Calculations on MnBe3 (P4/mmm) with the RPA on formation and cohesion (on r²SCAN's orbitals) yield a RPA cohesive energy of 3.15 eV/atom.
With DFT (r2SCAN), we obtain for ordered VW0.5Mo2.5 (I4/mmm) a maximum ρλ over the transport axes of 9.25 ×10⁻¹⁶ Ω m².
Calculations on Ca2Au3Ga4Ge (P-4m2) with DFT (r2SCAN) yield a width of the hyperbolic frequency range of 0.00 eV and an average imaginary part of the interband relative permittivity (800–2500 nm) of 43.
With DFT (r2SCAN), we obtain for monticellite (CaMgSiO4) (Pnma) a static relative permittivity of 7.3.
Calculations on HgSb2S4 (C2/m) with r²SCAN+rVV10 yield an occupation n_5d per Hg atom of 9.9, a barycentre of the filled part of the Hg 5d band referenced to the valence band edge Ev of -6.69 eV, an occupation n_5s per Sb atom of 1.9, a barycentre of the filled part of the Sb 5s band referenced to the valence band edge Ev of -7.92 eV, an occupation n_5p per Sb atom of 2.3 and an occupation n_3p per S atom of 4.7.
With DFT (PBEsol), we obtain for neutral In on the Ru site in Y2RuIn3 (P63/mmc) (36-atom supercell) a D(E) averaged from about 0.4 eV below to about 0.4 eV above EF of 0.564 states/eV per atom.
With r²SCAN with HSE06 band edges, we obtain for a Mg substitutional on Li in LiVO2(TeO3) (P212121) an emission FWHM at 300 K for hole capture in charge state 0 of 0.65 eV.
Calculations on NiRu3Ga4 (Pmmm) with DFT (r2SCAN) yield a C11 of 327 GPa, a C12 of 165 GPa, a C13 of 139 GPa, a C22 of 350 GPa, a C23 of 141 GPa and a C33 of 334 GPa.
With DFT (r2SCAN), we obtain for VNiP (Pnma) a V-projected mean phonon frequency of 224 cm^-1, a Ni-projected mean phonon frequency of 213 cm^-1 and a P-projected mean phonon frequency of 346 cm^-1.
With DFT (r2SCAN), we obtain for SrCu(SeO3)2 (C2/c) (300 K) a median vg (heat carriers, lowest-κ direction) of 1.3 km s⁻¹ and a median relaxation time of heat-carrying phonons along the lowest-κ direction of 8.8 ps.
With DFT (r2SCAN), we obtain for Hf2Zr4C3Sb3 (C2/c) a minimum hafnium–carbon bond distance d_min of 2.29 Å, a minimum zirconium–carbon bond distance d_min of 2.34 Å and a minimum zirconium–antimony bond distance d_min of 3.00 Å.
Calculations on Mo hopping between interstitial positions in wurtzite BeO (P63mc) (doubly positive, unpaired electrons: 2) with hybrid DFT (HSE06) yield a 2D migration barrier in the (0 0 1) plane of 1.73 eV.
Calculations on a Cd self-interstitial in HgCd2Te3 (Cmc21) (in the growth limit that most favours this defect) with r²SCAN+rVV10 with HSE06 band edges (remark: further charges may be stable) yield a midgap formation energy of 1.32 eV.
With r²SCAN+rVV10 with HSE06 band edges, we obtain for CuMnAs(001) (P4/nmm) deposited on InAs(100) (F-43m) (remark: this method failed a lab check: a barrier's change between two metals on one substrate) an n-type Schottky barrier of -0.0611 eV and a p-type Schottky barrier of 0.352 eV.
With DFT (r2SCAN), we obtain for PdPt2Ga2 (C2/m) an unscreened Drude plasma frequency ħω_p of 6.52 eV, a minimum Drude plasma frequency over polarization directions of 5.20 eV, a lowest plasmon energy ħω_pl of 17.35 eV, a Q_LSP (−ε′/ε″) at 633 nm of 0.46, an αs (opaque sample) of 35 % and a visible light transmittance of a 10 nm film of 30 %.
Calculations on the (210) surface of ZnGaAlGeN4 (Pc) with DFT (r2SCAN) yield a γ_surf of 2.00 J/m2.
Calculations on a Pt substitutional on Pd (4-fold site) in Ba2YPd3Sb4 (C222) (site fraction 1/9) with hybrid DFT (HSE06) (remark: doubtful: it includes the strain energy of another functional's geometry) yield a substitution energy E_sub of 0.12 eV.
Calculations on Ga(IO3)3 (P63) with DFT (r2SCAN) yield a ΔE_hull of 0.0 meV atom⁻¹, a cohesive energy (E_coh) of 3.10 eV/atom, a calculated density of 5.15 g/cm³ and a spin-orbit-corrected formation energy per atom of -0.608 eV/atom.
With r²SCAN+rVV10, we obtain for Mn2TiTe6 (C2/m) a net magnetic moment μ of 0.70 Bohr magnetons per atom.
Calculations on Zr5CuBi3 (P63/mcm) with DFT (r2SCAN) yield an electrical resistivity at 300 K of 51.0 μΩ cm.
Calculations on WP3O9 (Cc) (300 K) with r²SCAN+U yield a phonon thermal conductivity in the b direction inside one 100 nm grain of 0.87 W/mK.
Calculations on Ba4PBiO (I4mm) (+2.25% shear strain between [100] and [001]) with DFT (PBEsol) yield a strain-induced change in total energy of 0.788 meV atom⁻¹ and a shear stress τ of 0.332 GPa.
Calculations on Sc6PdAl5 (Cmmm) with DFT (r2SCAN) yield a real part of the dielectric function at 633 nm of -0.31 and an imaginary part of the dielectric constant at a wavelength of 633 nm of 23.
With r²SCAN+D3(BJ), we obtain for NbMoS3Se (P3m1) a lowest Γ-point phonon frequency excluding acoustic modes (imaginary reported as negative) of 26.56 cm^-1.
Calculations on holes in UH12C8O6 (P-1) with HSE06 + spin-orbit coupling yield a Seebeck coefficient (1e+18 cm⁻³ doping, 300 K) of 684 uV/K, a Seebeck coefficient (1e+19 cm⁻³ doping, 300 K) of 486 uV/K, a Seebeck coefficient (1e+20 cm⁻³ doping, 300 K) of 289 uV/K and a Seebeck coefficient (1e+21 cm⁻³ doping, 300 K) of 109 uV/K.
Calculations on ZrTaGe2Sb2 (P4mm) with DFT (r2SCAN) yield a zz component of the Zr electric-field-gradient tensor in its principal axis system of -2.67 ×10²¹ V/m², an EFG asymmetry parameter η at the Zr site of 0.00, a Zr quadrupolar coupling constant CQ (absolute value) of 11.4 MHz, a highest nuclear quadrupole resonance frequency of zirconium of 3.41 MHz, a zz component of the Ta electric-field-gradient tensor in its principal axis system of -17.5 ×10²¹ V/m² and an EFG asymmetry parameter η at the Ta site of 0.00.
With DFT (r2SCAN), we obtain for Rb2K2OsO4 (C2/m) a K quadrupolar coupling constant CQ (absolute value) of 5.06 MHz, a highest nuclear quadrupole resonance frequency of potassium of 2.72 MHz, a zz component of the O electric-field-gradient tensor in its principal axis system of -2.23 ×10²¹ V/m², an O quadrupolar coupling constant CQ (absolute value) of 1.38 MHz and a highest nuclear quadrupole resonance frequency of oxygen of 0.407 MHz.
With r²SCAN+U, we obtain for BaMn2Si2O7 (C2/c) a net magnetic moment μ of 0.00 Bohr magnetons per atom.
Calculations on ordered Ta0.5Nb0.5W0.5Mo0.5 (P4mm) with DFT (r2SCAN) (remark: metallic, and in good metals electrons carry most of the heat) yield an electronic heat conductivity λe at 300 K by the Wiedemann–Franz–Lorenz law of 150 W/mK, a K/G of 3.02, a longitudinal speed of sound of 5.04 km s⁻¹, a S-wave velocity VS of 2.42 km s⁻¹, a Debye-averaged speed of sound of 2.72 km s⁻¹, a θD of 316 K and a glass limit of κ_lat of 0.84 W/mK.
With RPA+ on r²SCAN's orbitals, we obtain for a neutral F vacancy in KF (rock-salt, charge 0, unpaired electrons: 1) (remark: not checked against measurements) an E_form vs. ½ F2(g) of 6.61 eV.
With SevenNet-l3i5+D3(BJ) (machine-learned potential), we obtain for α-As2Te3 (C2/m) (under uniaxial strain of -1.5% in the [001] direction) a cell volume per atom of 27.4 Å3/atom. Measurements on unstrained As2Te3 (C2/m) find a volume of 28.45 Å³/atom (diffraction).
Calculations on Ca2BeN2 (I4/mmm) with hybrid DFT (HSE06) yield a computed Eg of 2.02 eV.